BiCdSe2I (space group C2/m), negative charge carriers (e⁻) by r2SCAN with spin–orbit coupling (remark: The undoped crystal's own electrons and holes change the coefficient by 10 μV/K or more up to 10¹⁸ per cm³ at 900 K, and the second set's often at heavier doping and lower temperature too. Those values hang on the gap, and on giving electrons and holes the same relaxation time. r2SCAN usually makes a gap too narrow. HSE06 gives these bands a gap of 1.58 eV) -> Seebeck coefficient at 300 K (doping 1e+18 per cm³) -527 μV/K, Seebeck coefficient at 300 K (doping 1e+19 per cm³) -333 μV/K, Seebeck coefficient at 300 K (doping 1e+20 per cm³) -161 μV/K, Seebeck coefficient at 300 K (doping 1e+21 per cm³) -13 μV/K
ZnInGaS4 (space group P21/m), (001) slab by r2SCAN+rVV10 -> surface ionization energy 7.02 eV
1T-TiS2 by r2SCAN+rVV10 -> density 3.22 g/cm³, energy above competing phases -28 meV/atom, cohesive energy 5.19 eV/atom; vs observed: density 3.22 g/cm³ (approximate), cohesive energy 4.94 eV per atom (heats of formation)
Ca4AsNTe (space group Cmcm), N 1s core level, reference: TiN, in space group 225 by r2SCAN -> binding energy from the valence band top 394.54 eV, binding energy shift -2.63 eV, initial state part of the shift -2.99 eV, screening part of the shift 0.36 eV
AlRuO3 (space group Pc) by r2SCAN -> formation energy -2.11 eV/atom
HfO2 (space group Pca21), Hf 4f7/2 core level by HSE06 -> binding energy from the valence band top 13.66 eV
Th2S2SeH2, Ce_Th center in a sheet, Ce doping level: 12.5% by HISS -> calculated widest gap near the Fermi level 2.653 eV, calculated gap between filled and empty levels 2.653 eV
PtAl4Si (space group P4/mmm) by r2SCAN -> density of states within about 0.2 eV of the Fermi level 0.244 states/eV per atom, Drude plasma energy (mean over directions) 4.635 eV, Drude plasma energy (in the basal plane) 4.713 eV, Drude plasma energy (along c) 4.476 eV, resistivity times mean free path, ρλ (mean over directions) 19.36 10⁻¹⁶ Ω m², resistivity times mean free path, ρλ (in the basal plane) 18.94 10⁻¹⁶ Ω m²
NaBa2LaS4 (space group P2/m) by r2SCAN+rVV10 -> energy above hull 51 meV/atom, cohesive energy 5.00 eV/atom, density 4.08 g/cm³
Mn3GeI8 (space group R-3m) by HSE06 -> sizes of the largest moments within atomic spheres (Mn) 4.63 μB
wurtzite-derived Zn3WN4 by DD-RSH-CAM with spin-orbit coupling -> calculated band gap 4.19 eV; vs observed: band gap 4.0 eV (powder, diffuse reflectance)
tetragonal BaTe2(112)/perovskite KMgH3(110) by r2SCAN+rVV10 with HSE06 band edges -> valence offset (film less substrate) 2.09 eV, conduction offset (film less substrate) -0.45 eV
V6AuGe (space group Pm-3) by r2SCAN -> largest spin moment within a sphere 1.10 μB
P-6m2 WN(10-12) on Fm-3m Cu(100) by r2SCAN+rVV10 -> work of separation 4.11 J/m², shortest distance across 2.50 Å, contact potential -0.183 eV
Sr2CuZn4Ga3 (space group P-4m2) by r2SCAN -> plasma frequency 4.94 eV, rms Fermi velocity 6.78 ×10⁵ m/s, resistivity times mean free path 15.2 ×10⁻¹⁶ Ω m², lowest plasma frequency 4.16 eV, highest plasma frequency 5.28 eV, resistivity times mean free path along best axis 13.2 ×10⁻¹⁶ Ω m²
perovskite CaSnO3(001)/rhombohedral BaTiO3(11-20) by r2SCAN+rVV10 -> work of separation 2.78 J/m², shortest distance across 2.04 Å, interface dipole 0.434 eV
Y2Pd6As3 (space group P-62m) by r2SCAN -> states at the Fermi level per eV per atom of its element (Y 4d) 0.48, states at the Fermi level per eV per atom of its element (Pd 4d) 0.25, states at the Fermi level per eV per atom of its element (As 4s) 0.031, states at the Fermi level per eV per atom of its element (As 4p) 0.30
YTi2Al4 (space group I4/mmm) by MACE-MPA-0 (machine-learned potential) -> elastic constant C44 57.10 GPa, Poisson's ratio (Hill average) 0.239, longitudinal speed of sound in a polycrystal 6.526 km/s, transverse speed of sound in a polycrystal 3.820 km/s, elastic Debye temperature 479.0 K
Ba3In2P4 (space group C2/c) by r2SCAN+rVV10 -> field gradient Vzz (In) 1.98 ×10²¹ V/m², field gradient's asymmetry (In) 0.67, quadrupole coupling size (In) 36.9 MHz, highest NQR line (In) 5.92 MHz
TiCuSn4 (space group P4/mcc) by r2SCAN -> site moments (Ti) 0.84 μB
SrCuCrSe3 (space group P21/m) by r2SCAN -> electron mass (along b) 0.97 m_e, electron mass (at 3° from c) 4.6 m_e, electron mass (at 3° from the normal to the bc plane) 33 m_e
Ba2(CN2)F2 (space group P-3m1) by r2SCAN -> highest polar longitudinal frequency 2149 cm-1
Fm-3m SnTe(110) on Cmce BaSiN2(010) by r2SCAN+rVV10 with HSE06 band edges -> valence offset (film less substrate) 0.114 eV, conduction offset (film less substrate) -3.77 eV
Ba4AgAuO6 (space group Cmcm), Ag on Ba's site, site 8e at 0.35 0 0 by r2SCAN with HSE06 band edges -> unpaired electrons (charge 0) 1, unpaired electrons (charge -1) 0.00, unpaired electrons (charge -3) 0.00